Q: What does DFT (r2SCAN) give for Na2SbB3O8 (space group P2_1/c)?
A: The volume is 11.0 Å³ per atom.
Measurements on it find a volume of 11.00 Å³/atom (293 K, diffraction).

Q: What does DFT (r2SCAN) give for AlCu4Ce (space group Cmmm)?
A: The field gradient Vzz (Al) is -0.42 ×10²¹ V/m², the field gradient's asymmetry (Al) is 0.80, the quadrupole coupling size (Al) is 1.49 MHz and the highest NQR line (Al) is 0.407 MHz.

Task: estimate the DFT (r2SCAN) result for Ti3Bi2Sm2O12 (space group I4/mmm).
Answer: electrons per atom (filled shells, Sm 5d) 1.1, band centre from the valence band top (filled shells, Sm 5d) -2.98 eV, electrons per atom (filled shells, Bi 6s) 1.8, band centre from the valence band top (filled shells, Bi 6s) -8.62 eV, electrons per atom (filled shells, Bi 6p) 1.3 and band centre from the valence band top (filled shells, Bi 6p) -3.75 eV

Q: What does DFT (r2SCAN) give for BiPtPd14 (space group Amm2)?
A: The magnetisation is 0.16 T and the spin polarisation at Fermi level is -53 %.

Task: estimate the PET-OMat-S (machine-learned potential) result for GaTlCr4 (space group P4/nmm) (remark: doubtful: it relaxed to a cell whose proportions differ from the given one's by over 8%).
Answer: lowest optical phonon at the zone centre (negative if imaginary) 39.08 cm⁻¹

Q: What does DFT (r2SCAN) give for Mn2ScCP (space group Cmcm)?
A: The net magnetic moment is 0.00 μB per atom.

Q: What does DFT (r2SCAN) give for alpha-Zn2P2O7 (space group C2/c)?
A: The elastic constant (C44) is 60.7 GPa, the elastic constant (C55) is 64.1 GPa, the elastic constant (C66) is 35.2 GPa, the elastic constant (C15) is -35.9 GPa, the elastic constant (C25) is -29.7 GPa and the elastic constant (C35) is -21.3 GPa.

Task: estimate the r2SCAN with HSE06 band edges result for a F dopant on a S site (F(S)) in AlCuGeS4 (space group I-4).
Answer: emission width at 300 K (hole capture at charge -1) 0.35 eV

Task: estimate the r2SCAN+rVV10 result for amorphous Si66Al34 oxide (remark: a learned potential made the glass; this method failed its lab check; its conductivities tend to be low).
Answer: Allen-Feldman thermal conductivity (600 K) 1.13 W/(m K)

Task: estimate the DFT (r2SCAN) result for ReMg3N4 (space group Pmn2_1).
Answer: electrons per atom (filled shells, Re 5d) 4.5, band centre from the valence band top (filled shells, Re 5d) -6.51 eV, electrons per atom (filled shells, N 2p) 4.6 and band centre from the valence band top (filled shells, N 2p) -5.15 eV

Q: What does DFT (r2SCAN) give for PdLaAs (space group P-6m2)?
A: The plasma frequency is 2.01 eV, the rms Fermi velocity is 3.45 ×10⁵ m/s, the resistivity times mean free path is 51.7 ×10⁻¹⁶ Ω m², the lowest plasma frequency is 1.66 eV, the highest plasma frequency is 2.17 eV and the resistivity times mean free path along best axis is 48.5 ×10⁻¹⁶ Ω m².

Task: estimate the r2SCAN+rVV10 result for Pt2GeO6 (space group C2/m).
Answer: highest phonon frequency 674 cm-1, highest longitudinal phonon frequency at gamma 674 cm-1, mean phonon frequency 428 cm-1, Debye temperature of the mean phonon frequency 821 K, widest phonon gap 38 cm-1 and zero point energy 79.6 meV/atom